Simulation summary

## TlBiP2Se6 [P21/c]
HSE06 hybrid DFT results
calculated smallest direct band-gap energy Eg,dir: 1.87 eV
calculated Eg (with SOC): 1.41 eV
calculated lowest direct bandgap including spin-orbit interaction: 1.47 eV
experiment: band gap 1.23 eV (powder, 295 K, diffuse reflectance), band gap 1.27 eV (powder, 295 K, diffuse reflectance)

## C5H7Cl2N5O [Pnma, No. 62]
HSE06 hybrid DFT results
calculated smallest direct band-gap energy Eg,dir: 4.49 eV
calculated Eg (with SOC): 4.44 eV

## BaSiO3 [R-3m]
GW (G0W0@r2SCAN) results
calculated smallest direct band-gap energy Eg,dir: 6.65 eV
quasiparticle weight at the valence band maximum: 0.80
quasiparticle renormalization factor Z at the CBM: 0.84
calculated Eg (with SOC): 6.37 eV
calculated lowest direct bandgap including spin-orbit interaction: 6.65 eV

## Ge2Te5Zn3 [R3m, No. 160]
HSE06 hybrid DFT results
calculated smallest direct band-gap energy Eg,dir: 1.28 eV
calculated Eg (with SOC): 1.05 eV

## K4Nb2O7 (potassium niobium oxide) [C2/m, No. 12]
HSE06 hybrid DFT results
calculated smallest direct band-gap energy Eg,dir: 5.53 eV
calculated Eg (with SOC): 5.53 eV

## calcium triphosphide [C2/m, No. 12]
HSE06 hybrid DFT results
calculated smallest direct band-gap energy Eg,dir: 0.86 eV
volumetric mass density: 2.72 g/cm3
energy above the convex hull of competing phases: 16 meV per atom

## Ac2F8Ge [C2, No. 5]
HSE06 hybrid DFT results
calculated smallest direct band-gap energy Eg,dir: 6.23 eV
calculated Eg (with SOC): 5.82 eV
calculated lowest direct bandgap including spin-orbit interaction: 6.21 eV

## MgTiN2 (magnesium titanium nitride) [I4_1/amd, No. 141]
HSE06 hybrid DFT results
calculated smallest direct band-gap energy Eg,dir: 0.75 eV
calculated Eg (with SOC): 0.74 eV
calculated lowest direct bandgap including spin-orbit interaction: 0.74 eV